Crystal  Space group  Case  Functional  Remark  Result  experimental value
BaGeO2(SO4)  P21  -  r2SCAN meta-GGA  -  enthalpy of formation -2.18 eV atom⁻¹  -
MgI2(0001)/SrV2O6(100) junction  -  -  r²SCAN+rVV10  -  work of separation 0.103 J/m²; smallest cross-interface atomic separation 3.11 Å; interface dipole Δ -0.0708 eV  -
monoclinic PtAgTeO6  #15  -  r2SCAN meta-GGA  -  Te–O nearest-neighbor distance 1.93 Å; Pt–O nearest-neighbor distance 1.99 Å; Ag–O nearest-neighbor distance 2.20 Å  -
SrTi(BO3)2  R-3  at 600 K  r2SCAN meta-GGA  -  cubic-to-harmonic force ratio in percent at classical thermal displacements 19; percent of heat-carrying phonon scattering due to four-phonon processes 15; off-diagonal contribution to lattice thermal conductivity in percent 20  -
YZnPO  R-3m  -  r²SCAN + SOC  -  intrinsic S at T = 900 K (DOS scattering model) 639 μV K⁻¹  -
cubic In2Si2O7  #227  under biaxial strain of +2% in the (001) plane  r2SCAN meta-GGA  -  mean atomic volume 9.8 A^3/atom  unstrained In2Si2O7 (C2/m): volume = 11.89 Å³/atom (300 K, diffraction)
ZnSiSb2  I-42d  Al on Si's site, in the growth that favours it most  r²SCAN+rVV10 with HSE06 band edges  -  formation energy at the VBM for charge state 0 0.20 eV; formation energy at the VBM for charge state -1 0.21 eV  -
monoclinic ordered PbS0.6Se0.4  #12  -  DFT (PBEsol)  -  lowest zone-center optical phonon frequency (negative if imaginary) 40.13 cm-1; directionally averaged lattice thermal conductivity κL at 300 K 1.506 W m⁻¹ K⁻¹; Tr(κL)/3 at 300 K with zero isotopic mass variance 1.508 W m⁻¹ K⁻¹  PbS0.6Se0.4 (alloy, Fm-3m): thermal conductivity = 1.13 W/(m K) (295 K, less the electrons' part, from thermal diffusivity)
SnGeSi6  Pm  -  r2SCAN meta-GGA  -  lowest zone-center optical phonon frequency (negative if imaginary) 54.23 cm-1  -
triclinic Al22GdO34  #2  -  r2SCAN meta-GGA  -  elastic constant C45 -12.3 GPa; elastic constant C46 3.4 GPa; elastic constant C56 -13.1 GPa  -
orthorhombic BiCuSF2(100) surface  #63  d_slab = 7.7 Å  HSEsol  -  calculated band-gap energy 3.40 eV  -
Ca7Cd3N2  Cmmm  -  r2SCAN meta-GGA  -  Vzz at the N nucleus 0.10 ×10²¹ V/m²; EFG asymmetry parameter η at the N site 0.88; unsigned quadrupole coupling constant (QCC) of N 0.051 MHz; highest N NQR frequency 0.050 MHz  -
Li2Nb4O11  C2/m  (40-1) surface, ending in O over Li (out of LiO), half a plane of Nb, 2 O, O (out of LiO) and Nb, from the bulk band edges  HSE06 hybrid DFT  -  valence band maximum below the vacuum level 8.26 eV  -
trigonal Ti2RhSr3O9  #164  -  r2SCAN meta-GGA  -  mean atomic volume 11.9 A^3/atom  -
HfO2-Ta2O5-MgO-Al2O3 glass (20.5 mol% MgO, 13.9 mol% Ta2O5 and 6.6 mol% Al2O3, balance HfO2)  -  -  r²SCAN+rVV10  a learned potential made the glass  vibrational specific heat (harmonic, T = 100 K) 0.129 J/g·K; vibrational specific heat (harmonic, T = 150 K) 0.196 J/g·K; vibrational specific heat (harmonic, T = 200 K) 0.250 J/g·K; vibrational specific heat (harmonic, T = 250 K) 0.291 J/g·K; vibrational specific heat (harmonic, T = 300 K) 0.321 J/g·K; vibrational specific heat (harmonic, T = 400 K) 0.361 J/g·K  -
monoclinic AgLaCaTe3  #11  -  r2SCAN meta-GGA  -  bandgap (r2SCAN, SOC not included) 0.92 eV  -
BaEu2Cu6Al3  C2/m  +1.2% biaxial strain in the (010) plane  DFT (PBEsol)  -  a-axis length 7.456 Å; b-axis length 12.69 Å; unit cell dimension c 5.782 Å; ρ_calc 6.082 g/cc; mean distance to the closest neighbouring atom 2.594 Å; shortest Cu–neighbor distance in the first coordination shell 2.462 Å  -
rhombohedral Ra4AsP3H4  #160  -  DSH  -  calculated band-gap energy 2.10 eV  -
monoclinic Ga4Zn2Ti3  #12  -  r2SCAN meta-GGA  -  density of states at the Fermi level 0.33 per eV per atom  -
calcite-type GaBO3  -  -  HSE06 hybrid DFT  -  calculated band-gap energy 6.24 eV  -
MgRuIn2  Cmcm  -  r2SCAN meta-GGA  -  enthalpy of formation -0.12 eV atom⁻¹  -
Pt3CuZn2  P4/mmm  -  r2SCAN meta-GGA  -  plasma frequency ωp 7.16 eV; RMS Fermi velocity 9.81 ×10⁵ m/s; figure of merit ρ0λ 9.71 ×10⁻¹⁶ Ω m²; minimum plasma frequency 7.02 eV; largest principal value of ωp 7.43 eV; best-axis ρλ 9.57 ×10⁻¹⁶ Ω m²  -
zircon-type ScVO4  I41/amd  Sc vacancy  HSE06 hybrid DFT  further charges may be stable  (-3/-1) level relative to the valence band maximum 1.76 eV; (-3/-1) level's depth below the conduction band minimum 2.48 eV  -
orthorhombic RuSrO3  -  -  r2SCAN meta-GGA  -  plasma frequency ωp 2.93 eV; RMS Fermi velocity 4.19 ×10⁵ m/s; figure of merit ρ0λ 24.8 ×10⁻¹⁶ Ω m²; minimum plasma frequency 2.85 eV; largest principal value of ωp 3.04 eV; best-axis ρλ 23.8 ×10⁻¹⁶ Ω m²  RuSrO3 (Pnma): plasma energy = 3.41 eV (film, Drude-Lorentz fit to ellipsometry)
orthorhombic Ce2NaRbS4  #74  -  r²SCAN+rVV10  -  hole mass along the a-axis 30 m0  -
monoclinic Ba2CuAs2O8  #12  temp. 600 K  r2SCAN meta-GGA  -  cubic-to-harmonic force ratio in percent at classical thermal displacements 24; percent of heat-carrying phonon scattering due to four-phonon processes 28; off-diagonal contribution to lattice thermal conductivity in percent 27  -
LaNiRhSnP  P4/nmm  -  r2SCAN meta-GGA  -  absorptive part of the interband relative permittivity at 3 eV 8.8; absorptive part of the interband relative permittivity at 5 eV 9.7  -
wolframite-type GaTaO4  P2/c  -  r2SCAN meta-GGA  -  low-frequency dielectric constant 21.3  -
orthorhombic HgCuRbF6  #74  -  r2SCAN meta-GGA  -  mean atomic volume 15.4 A^3/atom  -
monoclinic RbTe6  #15  -  r²SCAN+rVV10  -  Vzz at the Rb nucleus -1.90 ×10²¹ V/m²; EFG asymmetry parameter η at the Rb site 0.44; unsigned quadrupole coupling constant (QCC) of Rb 6.13 MHz; highest Rb NQR frequency 3.16 MHz  -
tetragonal Pd14MnNb  #123  neutral vacant Pd site (site 2 of 5), 32-atom cell, chemical potentials of the pure elements  PET-OMat-S (machine-learned potential)  -  defect formation enthalpy ΔHf 1.12 eV  -
orthorhombic C4H4AgF4N2NbO  #64  -  r²SCAN+rVV10 and r²SCAN  -  strongest IR peak position 692 cm-1; highest infrared intensity among the vibrational modes 1515 km/mol; total intensity of the IR-active modes 4671 km/mol; frequency of the highest polar LO mode 3235 cm-1  -